We ran r²SCAN with HSE06 band edges on interstitial O (O_i) in Ba2Ga6O11 in No. 58 (remark: further charges may be stable) and found that its transition level above valence band (0/-2) is 2.61 eV and its transition level below conduction band (0/-2) is 1.93 eV.
We ran r²SCAN+D3(BJ) on W2Ti2S7Se in P3m1 (+3% biaxial strain in the (0001) plane) and found that its lowest optical phonon at the zone centre (negative if imaginary) is 14.36 cm⁻¹.
We ran r²SCAN on GeN in No. 148 and found that its energy of formation is 0.01 eV per atom.
We ran r²SCAN+U on Mn2O3F in No. 63 and found that its net moment is 1.17 μB per atom.
We ran r²SCAN on Zn3S2Se in No. 157 and found that its lowest optical phonon at the zone centre (negative if imaginary) is 65.30 cm⁻¹, its mean lattice thermal conductivity at 300 K is 17.72 W/(m K), its lattice thermal conductivity across the c axis at 300 K is 17.94 W/(m K) and its mean lattice thermal conductivity at 300 K with a single isotope of each element is 18.61 W/(m K).
We ran r²SCAN with independent particles and r²SCAN's gap, where absorption reaches 1 per μm on B3 beryllium telluride (at the r²SCAN equilibrium geometry) (remark: by direct transitions alone, 1.67 eV above the indirect gap) and found that its computed optical gap is 4.04 eV. As measured, it has a band gap of 2.8 eV (indirect).
We ran r²SCAN on MgFeAs in No. 129 and found that its field gradient Vzz (Mg) is -0.78 ×10²¹ V/m², its field gradient's asymmetry (Mg) is 0.00, its quadrupole coupling size (Mg) is 3.73 MHz, its highest NQR line (Mg) is 1.12 MHz, its field gradient Vzz (Fe) is -0.78 ×10²¹ V/m² and its field gradient's asymmetry (Fe) is 0.00.
We ran r²SCAN on Y2AlSi in No. 38 and found that its field gradient Vzz (Al) is 1.28 ×10²¹ V/m², its field gradient's asymmetry (Al) is 0.47, its quadrupole coupling size (Al) is 4.54 MHz, its highest NQR line (Al) is 1.31 MHz, its field gradient Vzz (Si) is -1.02 ×10²¹ V/m² and its field gradient's asymmetry (Si) is 0.00.
When TaW6Mo in No. 123 is calculated with r²SCAN, the volume is 16.1 Å³ per atom.
We ran r²SCAN+rVV10 on CeHCl5 in No. 15 and found that its mean Bader charge (Ce) is 2.21 e, its mean Bader charge (H) is 0.43 e and its mean Bader charge (Cl) is -0.53 e.
When La2NpN4 in No. 55 is calculated with r²SCAN, the field gradient Vzz (La) is -11.5 ×10²¹ V/m², the field gradient's asymmetry (La) is 0.47, the quadrupole coupling size (La) is 57.4 MHz and the highest NQR line (La) is 12.0 MHz.
We ran r²SCAN+rVV10 on Ca6Se5S in No. 12 (evaluated at temperature T = 600 K) and found that its lattice thermal conductivity within one 100 nm grain (a) is 3.4 W/(m K), its lattice thermal conductivity within one 100 nm grain (b) is 3.2 W/(m K) and its lattice thermal conductivity within one 100 nm grain (c) is 3.4 W/(m K).
When GaAl4P2As3 in No. 119 is calculated with GAM, the mean electron mass is 0.29 electron masses.
When LiCd2GaS4 in No. 121 is calculated with HSE, the computed least direct gap is 3.07 eV and the computed band gap with spin-orbit coupling is 3.05 eV.
We ran phonons at Γ and the response to a field (r²SCAN) on chalcopyrite ZnSiP2 in I-42d and found that its static permittivity, as AMSET was given it is 11.2 and its polar phonon's effective energy is 50 meV.
When BaCu2SnSeS3 (1-10) in No. 1 (top layer Cu, then 2 S, from the bulk band edges) is calculated with HSE, the surface electron affinity is 3.85 eV.
When La6LuScO2 in Fm-3m is calculated with HISS+SOC, the density of states within about 0.2 eV of the Fermi level is 0.652 states/eV per atom.
We ran r²SCAN with HSE06 band edges on Y5Si3 on Si(111), with segregated Li (remark: this method failed its lab check) and found that its electron barrier is 0.18 eV and its hole barrier is 0.93 eV.
We ran r²SCAN+rVV10 on rhombohedral indium fluoride (0001) with a silica(101) (I-42d) overlayer and found that its shortest distance across is 1.58 Å.
We ran r²SCAN on Ir2Si (100) in No. 225 and found that its surface energy is 2.29 J/m².
When Sb2Te3 in P-3m1 is calculated with HSE06 + SOC, the undoped Seebeck coefficient with scattering by density of states (600 K) is 49 μV/K.
When NiSi on Si(001), with segregated F is calculated with r²SCAN, the interface energy is 0.54 J/m².
When LiHgBr3 in No. 12 (ε_biax = +1% in the (001) plane) is calculated with r²SCAN+D3(BJ), the computed band gap is 2.29 eV.
When a pair made of a substitutional Sn impurity at the Zn site and a substitutional Mg impurity at the Zn site (Sn_Zn–Mg_Zn) in ZnO (zinc monoxide) is calculated with HSE, the net spin moment (charge +2) is 0 μB and the net spin moment (charge +1) is 1 μB.
We ran r²SCAN+rVV10 on C8H10FN3O5 in No. 4 and found that its elastic constant (C46) is -3.4 GPa.
We ran r²SCAN+rVV10 on amorphous Si71Y20La9 oxynitride with 32% N (remark: a learned potential made the glass) and found that its density is 3.66 g/cm³.
When hexagonal La2O3 in P-3m1 is calculated with r²SCAN, the isochoric specific heat at 298 K is 0.331 J/(g K).
We ran r²SCAN+rVV10 on Na3Pr2TmSe6 in C2/m and found that its nearest neighbours (Tm–Se) is 2.84 Å, its nearest neighbours (Pr–Se) is 2.96 Å and its nearest neighbours (Na–Se) is 2.99 Å.
We ran mBEEF on EuFCl in P4/nmm and found that its volume is 20.2 Å³ per atom.
We ran HSE on orthorhombic lanthanum gallium oxide in No. 62 and found that its volume is 11.8 Å³ per atom. Experimentally, it has a volume of 11.74 Å³/atom (diffraction).
We ran r²SCAN on Nb5ZnSb2 in No. 140 and found that its interband ε2 (0.5 eV) is 81, its interband ε2 (0.75 eV) is 54, its interband ε2 (1 eV) is 40, its interband ε2 (1.25 eV) is 32, its interband ε2 (1.5 eV) is 31 and its interband ε2 (2 eV) is 23.
When Ga2AlBP4 in No. 121 is calculated with PET-OMAD-S (machine-learned potential), the energy of formation is -0.37 eV per atom.